First-principles data

We ran PBEsol on zinc-blende GaAs (F-43m) (at 3 GPa) and found that its Hill shear modulus is 44.41 GPa, its Hill Young's modulus E<sub>H</sub> is 113.1 GPa, its c<sub>11</sub> is 123.2 GPa, its c<sub>12</sub> is 62.95 GPa and its c<sub>44</sub> is 57.61 GPa. Experiment gives GaAs (F-43m) at ambient pressure a shear modulus of 46.6 GPa, a Young's modulus of 123 GPa, a C11 of 118.8 GPa (single crystal, 293 K, ultrasonic) and a C12 of 53.2 GPa. Experiment gives GaAs (zincblende, F-43m) at ambient pressure a C44 of 59.4 GPa (single crystal, pure). We ran PET-OMAD-S (machine-learned potential) on B2 TiOs and found that its Hill shear modulus is 119.2 GPa, its Hill Young's modulus E<sub>H</sub> is 305.8 GPa, its c<sub>11</sub> is 406.5 GPa, its c<sub>12</sub> is 147.6 GPa, its c<sub>44</sub> is 112.9 GPa and its ν<sub>VRH</sub> is 0.282. We ran PET-OMat-S (machine-learned potential) on CoTiAl<sub>3</sub> (P3m1, No. 156) and found that its Hill shear modulus is 52.84 GPa, its Hill Young's modulus E<sub>H</sub> is 136.5 GPa, its c<sub>11</sub> is 172.5 GPa, its c<sub>12</sub> is 98.08 GPa, its c<sub>13</sub> is 55.43 GPa and its c<sub>33</sub> is 219.3 GPa. We ran PET-OMAD-S (machine-learned potential) on hexagonal ZnTe (P6<sub>3</sub>mc, No. 186) and found that its Hill shear modulus is 23.25 GPa, its Hill Young's modulus E<sub>H</sub> is 60.09 GPa, its c<sub>11</sub> is 81.64 GPa, its c<sub>12</sub> is 36.80 GPa, its c<sub>13</sub> is 25.94 GPa and its c<sub>33</sub> is 93.84 GPa. As measured, ZnTe (F-43m) has a shear modulus of 23.4 GPa and a Young's modulus of 60 GPa (polycrystal, 298 K). When ScGa2AlN4 (Cmmm) is calculated with PBEsol, the Hill shear modulus is 150.2 GPa, the Hill Young's modulus E<sub>H</sub> is 369.8 GPa, the ν<sub>VRH</sub> is 0.231, the polycrystalline P-wave velocity is 8.620 km s⁻¹ and the transverse elastic wave velocity in the polycrystal is 5.097 km s⁻¹. When B2 CaCd (Pm-3m) is calculated with PET-MAD-S 1.6 (machine-learned potential), the Hill shear modulus is 20.08 GPa, the Hill Young's modulus E<sub>H</sub> is 50.53 GPa, the c<sub>11</sub> is 49.03 GPa, the c<sub>12</sub> is 27.79 GPa, the c<sub>44</sub> is 30.71 GPa and the ν<sub>VRH</sub> is 0.259. When NaH<sub>2</sub>PO<sub>3</sub>Te (Cm, No. 8) is calculated with MACE-MPA-0 (machine-learned potential) (remark: doubtful: it relaxed to a cell whose proportions differ from the given one's by over 8%), the Hill shear modulus is 11.45 GPa, the Hill Young's modulus E<sub>H</sub> is 28.71 GPa, the ν<sub>VRH</sub> is 0.254, the polycrystalline P-wave velocity is 3.445 km s⁻¹, the transverse elastic wave velocity in the polycrystal is 1.979 km s⁻¹ and the Θ<sub>D</sub> (elastic) is 257.4 K. When NaLiS (F-43m, No. 216) is calculated with PBE, the Hill shear modulus is 11.60 GPa, the Hill Young's modulus E<sub>H</sub> is 31.15 GPa, the highest Gamma-point phonon wavenumber of the calculated cell is 349.4 cm^-1, the excess enthalpy over a mechanical mixture of Fm-3m Li<sub>2</sub>S and Fm-3m Na<sub>2</sub>S is 76.65 meV/atom, the ν<sub>VRH</sub> is 0.343 and the polycrystalline P-wave velocity is 5.313 km s⁻¹. When cubic antiperovskite Ca<sub>3</sub>NSb is calculated with PBEsol, the Hill shear modulus is 53.55 GPa, the Hill Young's modulus E<sub>H</sub> is 125.0 GPa, the c<sub>11</sub> is 135.7 GPa, the c<sub>12</sub> is 26.22 GPa and the c<sub>44</sub> is 52.78 GPa. When B1 PbS is calculated with PBEsol, the Hill shear modulus is 32.26 GPa, the Hill Young's modulus E<sub>H</sub> is 81.99 GPa, the c<sub>11</sub> is 145.0 GPa, the c<sub>12</sub> is 16.87 GPa, the c<sub>44</sub> is 19.60 GPa and the ν<sub>VRH</sub> is 0.271. In the lab, it shows a shear modulus of 34.3 GPa (treated as isotropic solid), a Young's modulus of 84 GPa (cubic, polycrystal, 293 K, isotropic average from single-crystal data), a C11 of 127 GPa (galena, single crystal, 298 K), a C12 of 29.8 GPa (300 K), a C44 of 24.8 GPa (cubic) and a Poisson's ratio of 0.28 (galena, isotropic mean value for mineral). When rock-salt TiN is calculated with GFN1-xTB (tight binding), the Hill shear modulus is 102.7 GPa, the Hill Young's modulus E<sub>H</sub> is 269.0 GPa, the c<sub>11</sub> is 372.9 GPa, the c<sub>12</sub> is 167.0 GPa, the c<sub>44</sub> is 102.5 GPa and the ν<sub>VRH</sub> is 0.310. In the lab, it shows a shear modulus of 173 GPa (Brillouin scattering), a Young's modulus of 340 GPa, a C11 of 625 GPa (cubic), a C12 of 165 GPa (cubic), a C44 of 170 GPa (cubic) and a Poisson's ratio of 0.23 (298 K). We ran PET-MAD-S 1.6 (machine-learned potential) on Al<sub>3</sub>P<sub>2</sub>As (Imm2, No. 44) and found that its Hill shear modulus is 45.04 GPa, its Hill Young's modulus E<sub>H</sub> is 112.6 GPa, its ν<sub>VRH</sub> is 0.250, its Vickers hardness predicted by an empirical model is 6.801 GPa, its polycrystalline P-wave velocity is 6.907 km s⁻¹ and its transverse elastic wave velocity in the polycrystal is 3.988 km s⁻¹. We ran PBEsol on TiGeO<sub>4</sub> (Cmmm, No. 65) and found that its Hill shear modulus is 122.7 GPa, its Hill Young's modulus E<sub>H</sub> is 311.9 GPa, its ν<sub>VRH</sub> is 0.271, its polycrystalline P-wave velocity is 8.699 km s⁻¹, its transverse elastic wave velocity in the polycrystal is 4.874 km s⁻¹ and its Θ<sub>D</sub> (elastic) is 752.5 K. We ran PBEsol on Ga<sub>2</sub>BAs<sub>2</sub>Sb (I-4m2, No. 119) and found that its Hill shear modulus is 42.32 GPa, its Hill Young's modulus E<sub>H</sub> is 107.0 GPa, its c<sub>11</sub> is 130.7 GPa, its c<sub>12</sub> is 41.06 GPa, its c<sub>13</sub> is 52.41 GPa and its c<sub>33</sub> is 128.3 GPa. We ran PBEsol on In<sub>3</sub>P<sub>2</sub>As (I-4m2, No. 119) and found that its Hill shear modulus is 30.34 GPa, its Hill Young's modulus E<sub>H</sub> is 78.40 GPa, its c<sub>11</sub> is 110.2 GPa, its c<sub>12</sub> is 28.79 GPa and its c<sub>13</sub> is 49.75 GPa. We ran PBE+D3(BJ) on SiGe3C2O4 (C2) and found that its Hill shear modulus is 53.57 GPa, its Hill Young's modulus E<sub>H</sub> is 127.2 GPa, its highest Gamma-point phonon wavenumber of the calculated cell is 847.9 cm^-1, its excess enthalpy over a mechanical mixture of I-4m2 Ge<sub>2</sub>CO<sub>2</sub> and I-4m2 Si<sub>2</sub>CO<sub>2</sub> is -1.809 meV/atom and its ν<sub>VRH</sub> is 0.187. When zinc-blende GaP (F-43m, No. 216) is calculated with PBEsol, the Hill shear modulus is 52.70 GPa, the Hill Young's modulus E<sub>H</sub> is 130.9 GPa, the c<sub>11</sub> is 134.0 GPa, the c<sub>12</sub> is 59.83 GPa and the c<sub>44</sub> is 66.66 GPa. Experimentally, GaP (F-43m) has a shear modulus of 56 GPa (polycrystal, 298 K), a Young's modulus of 140 GPa, a C11 of 140.5 GPa (quoted from Yogurtcu et al. 1981), a C12 of 63 GPa (zincblende) and a C44 of 70.33 GPa (single crystal, 300 K). When NbP<sub>2</sub> (C2/m, No. 12) is calculated with PBEsol, the Hill shear modulus is 110.0 GPa, the Hill Young's modulus E<sub>H</sub> is 270.5 GPa, the highest Gamma-point phonon wavenumber of the calculated cell is 436.8 cm^-1, the ν<sub>VRH</sub> is 0.229, the polycrystalline P-wave velocity is 7.551 km s⁻¹ and the transverse elastic wave velocity in the polycrystal is 4.475 km s⁻¹. When Ga<sub>4</sub>PN<sub>3</sub> (P-43m, No. 215) is calculated with PBEsol, the Hill shear modulus is 81.67 GPa, the Hill Young's modulus E<sub>H</sub> is 206.7 GPa, the highest Gamma-point phonon wavenumber of the calculated cell is 551.1 cm^-1, the excess enthalpy over a mechanical mixture of F-43m GaP and F-43m GaN is 206.6 meV/atom, the ν<sub>VRH</sub> is 0.265 and the Vickers hardness predicted by an empirical model is 12.33 GPa. When hexagonal diamond Si (P6<sub>3</sub>/mmc, No. 194) (+0.5% [11-20] uniaxial strain) is calculated with PBEsol, the Hill shear modulus is 60.58 GPa, the Hill Young's modulus E<sub>H</sub> is 149.2 GPa, the E<sub>strain</sub> is 0.256 meV/atom, the uniaxial stress (tension positive) is 0.823 GPa and the ν<sub>VRH</sub> is 0.232. Experiment gives Si (Fd-3m) a shear modulus of 66.6 GPa (isotropic aggregate from single-crystal elastic data). Experiment gives unstrained Si (Fd-3m) a Young's modulus of 160 GPa (roughly) and a Poisson's ratio of 0.279. When ordered W<sub>0.25</sub>Mo<sub>0.75</sub>N (P2/m, No. 10) is calculated with PET-MAD-S 1.6 (machine-learned potential), the Hill shear modulus is 167.6 GPa and the Hill Young's modulus E<sub>H</sub> is 425.2 GPa. We ran r2SCAN on Cd2HgTe3 (I-4m2) and found that its Hill shear modulus is 14.03 GPa, its Hill Young's modulus E<sub>H</sub> is 37.71 GPa, its c<sub>11</sub> is 63.27 GPa, its c<sub>12</sub> is 22.86 GPa and its c<sub>13</sub> is 34.67 GPa. We ran PBE+D3(BJ) on BaCl<sub>2</sub> (P-3m1, No. 164) and found that its Hill shear modulus is 5.94 GPa, its Hill Young's modulus E<sub>H</sub> is 15.65 GPa, its relative total energy (P-62m phase taken as zero) is 136.1 meV/atom and its ν<sub>VRH</sub> is 0.316. When W<sub>2</sub>Al<sub>3</sub> (I4/mmm, No. 139) is calculated with PET-OMAD-S (machine-learned potential), the Hill shear modulus is 40.14 GPa, the Hill Young's modulus E<sub>H</sub> is 111.0 GPa, the c<sub>11</sub> is 176.4 GPa, the c<sub>12</sub> is 175.8 GPa, the c<sub>13</sub> is 110.4 GPa and the c<sub>33</sub> is 276.3 GPa.